Calculated properties

GGA-PBE predicts that BaNi2S2 in I4/mmm has an atomic volume of 18.1 Å^3/atom.
PET-OMat-S (machine-learned potential) gives AlBAs2 in P-4m2 (at 2 GPa) an atomic volume of 18.2 Å^3/atom.
r²SCAN predicts that Th2Sb in I4/mcm, tetragonal has an atomic volume of 31.1 Å^3/atom.
GGA-PBEsol gives GaIn2P3 in I-4m2 an atomic volume of 23.5 Å^3/atom.
r²SCAN predicts that LiYSn in P63mc, hexagonal has an atomic volume of 23.3 Å^3/atom.
Experimentally, BaMg2Sb2 (P-3m1) has a volume of 31.92 Å³/atom (diffraction). GGA-PBE predicts that BaMg2Sb2 in C2/m has an atomic volume of 33.6 Å^3/atom.
When Si (Fd-3m) at ambient pressure is measured, the volume is 20.02 Å³/atom (298 K, diffraction). SCC-DFTB (tight binding) predicts that hexagonal diamond Si (under 4 GPa) has an atomic volume of 19.6 Å^3/atom.
r2SCAN+rVV10 predicts that CaY2Te2Se in Immm, orthorhombic has an atomic volume of 27.9 Å^3/atom.
r2SCAN+rVV10 gives MgGa2Te4 in P21, monoclinic an atomic volume of 32.3 Å^3/atom.
r²SCAN predicts that Sc2RhAl3 in P63/mmc, hexagonal has an atomic volume of 17.1 Å^3/atom.
GGA-PBEsol predicts that CoNi3Al4 in Im-3m, cubic has an atomic volume of 11.6 Å^3/atom.
Experimentally, UCo (I213) has a volume of 16.05 Å³/atom (diffraction). r²SCAN predicts that UCo in I213, cubic has an atomic volume of 15.3 Å^3/atom.
revPBE+D3(BJ) predicts that spinel ZnGa2O4 in Fd-3m has an atomic volume of 10.7 Å^3/atom.
r²SCAN predicts that Mg26ZnO27 in Fm-3m has an atomic volume of 9.2 Å^3/atom.
As measured, LaSe (Fm-3m) has a volume of 27.60 Å³/atom (diffraction). PET-OMAD-S (machine-learned potential) gives rock-salt LaSe in Fm-3m, cubic an atomic volume of 27.3 Å^3/atom.
GGA-PBEsol gives ordered Rb0.5Li0.5I in P4/mmm, tetragonal an atomic volume of 39.7 Å^3/atom.
PBE+U predicts that K2CuMnF6 in P4/mbm, tetragonal has an atomic volume of 14.9 Å^3/atom.
r²SCAN predicts that SbBO3 in R3c, rhombohedral has an atomic volume of 14.1 Å^3/atom.
r²SCAN gives RuRhAs in P4/nmm an atomic volume of 15.4 Å^3/atom.
GGA-PBEsol gives CdAuSn in P63/mmc an atomic volume of 21.4 Å^3/atom.
In the lab, Ir (Fm-3m) at ambient pressure shows a volume of 14.15 Å³/atom (diffraction). GFN1-xTB (tight binding) gives fcc Ir (under 5 GPa) an atomic volume of 14.9 Å^3/atom.
LDA predicts that antifluorite Ca2Si has an atomic volume of 28.8 Å^3/atom.
r²SCAN predicts that BaMg2N2 in P-3m1, trigonal has an atomic volume of 15.7 Å^3/atom.
r2SCAN+rVV10 predicts that RbBiS2 in R-3m has an atomic volume of 28.4 Å^3/atom.
r²SCAN predicts that TiWMoC2 in R3m, rhombohedral has an atomic volume of 11.6 Å^3/atom.
r²SCAN gives YNiPdSn in F-43m, cubic an atomic volume of 18.1 Å^3/atom.
In experiments on unstrained InP (F-43m), the volume is 25.27 Å³/atom (diffraction). PW91 gives zinc-blende InP (+1% (111) biaxial strain) an atomic volume of 26.7 Å^3/atom.
GGA-PBEsol predicts that Mg8PbGe3 in Pm-3m, cubic has an atomic volume of 22.7 Å^3/atom.
Experiment gives unstrained GaAs (F-43m) a volume of 22.59 Å³/atom (diffraction). GGA-PBE gives ZB GaAs (uniaxial strain ε = +1.5% along [001]) an atomic volume of 23.9 Å^3/atom.
r2SCAN+rVV10 predicts that KGeBr3 in R-3 has an atomic volume of 35.6 Å^3/atom.
r2SCANh gives sulvanite-type Cu3NbTe4 an atomic volume of 26.7 Å^3/atom.
GGA-PBEsol gives Na2SrHgSb2 in P3m1, trigonal an atomic volume of 27.4 Å^3/atom.